Calculated properties

Task: estimate the r²SCAN result for Be substituting for In paired with Sn substituting for In (BeIn–SnIn) in InP.
Answer: binding energy ((Be_In-Sn_In)× from Be_In′ + Sn_In•, > 0 is attractive) 0.28 eV

Q: What does SCAN+rVV10 give for Ni3In2Sn (space group P6/mmm)?
A: The average volume per atom is 16.6 Å3/atom.

Task: estimate the r2SCAN+U+rVV10 result for Fr2VCl5F (space group I4mm).
Answer: electron DOS effective mass 12 m0, effective DOS N_c (T = 300 K) 1e+21 per cm³, energy difference from the first conduction band to the next with the same spin 0.00 eV, hole effective mass m_h* 8.6 m0, hole density-of-states effective mass 6.6 m0 and N_v at 300 K 4.3e+20 per cm³

Q: What does r2SCAN+rVV10 give for C13H22N2O (space group P-1)?
A: The pressure coefficient of the band gap dE_g/dP is 11.5 meV/GPa, the calculated change in band gap per unit volumetric strain is -0.13 eV, the calculated derivative of the smallest direct gap with respect to ln V is -0.30 eV and the incompressibility K is 11.4 GPa.

Task: estimate the r²SCAN result for Bi12TiO20 (space group I23).
Answer: mean energy of the longitudinal polar phonons 45 meV

In the lab, LiMn2O4 (Fd-3m) shows a formation enthalpy of -1381 kJ/mol (298 K).
Task: estimate the r2SCAN+U result for LiMn2O4 (space group C2/m).
Answer: formation enthalpy -2.07 eV per atom

Task: estimate the r²SCAN result for Ca3GeN3 (space group R-3) (600 K).
Answer: lattice thermal conductivity (k_L) 3.5 W/m-K, lattice thermal conductivity κ_l in the absence of isotopic disorder 3.5 W/m-K, lattice thermal conductivity κ_L for 100 nm grains 2.7 W/m-K, phononic thermal diffusivity 1.4 mm²/s, isochoric volumetric heat capacity 2.43 MJ/(m³ K) and heat-capacity-weighted anharmonic linewidth-to-frequency ratio in percent 3.7

Task: estimate the r2SCAN+U result for cubic perovskite RbVF3.
Answer: electron DOS effective mass 0.49 m0, effective DOS N_c (T = 300 K) 8.5e+18 per cm³, energy difference from the first conduction band to the next with the same spin 0.38 eV, hole effective mass m_h* 20 m0, hole density-of-states effective mass 44 m0 and N_v at 300 K 7.3e+21 per cm³